compound, space group, case, method, remark, result, measured
Ag1 Mg1 Pd14, #38, -, r²SCAN, -, Pd 4d contribution to N(EF) in states per eV per Pd atom 1.09; Ag 4d contribution to N(EF) in states per eV per Ag atom 0.082, -
S1 Se2 Zr1, #62, (100)-oriented surface, r2SCAN+rVV10, -, E_vac − E_VBM 5.90 eV, -
Cr2 I1 O4 P1, #14, -, r2SCAN+U, -, B0 88 GPa, -
Ba2NiO4, I4/mmm, "(001) surface, ending in BaO over NiO2", r²SCAN, -, Δz of surface Ba (positive away from the slab center) -0.01 Å; Δz of surface O (positive away from the slab center) -0.02 Å, -
Mo3S3Se2Te, Cm, +1.5% biaxial strain in the (001) plane, r2SCAN+D3(BJ), -, wavenumber of the lowest-lying optical phonon at the Brillouin zone centre (negative if imaginary) 93.51 cm-1, -
As1 Ga1 O1 Sr1, #186, at T = 600 K, r²SCAN, -, intragrain lattice thermal conductivity along a for a grain size of 100 nm 3.8 W/(m K); grain-interior phonon thermal conductivity parallel to b at 100 nm grain size 3.8 W/(m K); intragrain lattice thermal conductivity along c for a grain size of 100 nm 1.8 W/(m K), -
Bi12 O20 Ti1, #197, -, HSE, -, C33 117 GPa; C44 18.1 GPa; C66 18.1 GPa, C44 24 GPa (295 K)
Mg1 Pd1 Ti1, #129, -, r²SCAN, -, density of states within about 0.4 eV of the Fermi energy 0.573 states/eV per atom, -
K1 Tl1, #64, -, r²SCAN, -, heat of formation -0.18 eV/atom, formation enthalpy -13.5 kcal/mol (298 K)
O6 Sr2 Ta1 Zn1, #14, -, r²SCAN, -, zinc site moment 0.14 μ_B, -
Sm2Pd2In, P4/mbm, -, r²SCAN, -, volume 22.9 Å³ per atom, -
Ba1 Fe1 La1 O4, #62, -, r2SCAN+U, -, barium electric field gradient (Vzz) 9.32 ×10²¹ V/m²; asymmetry parameter of the electric field gradient at Ba 0.45; size of the Ba NMR quadrupolar coupling CQ 53.2 MHz; position of the highest-frequency peak in the barium NQR spectrum 27.5 MHz; lanthanum electric field gradient (Vzz) -8.72 ×10²¹ V/m²; asymmetry parameter of the electric field gradient at La 0.12, -
Ba1 Bi3, #221, -, GGA-PBEsol, -, heat of formation -0.53 eV/atom, -
Al1 Au9 Sn2, #123, -, MACE-MPA-0 (machine-learned potential), -, C11 107.1 GPa; C12 100.1 GPa; C13 89.32 GPa; C33 92.10 GPa; C44 -7.47 GPa, -
Al2 B1 La1 Ru2, #123, -, r²SCAN, -, Ru–B nearest-neighbor distance 2.11 Å; Ru–Al nearest-neighbor distance 2.54 Å; La–B nearest-neighbor distance 2.84 Å, -
C4 Hf1 Si1 Ti2, #156, -, r2SCAN+D3(BJ)-ATM, doubtful, static k value 22.5, -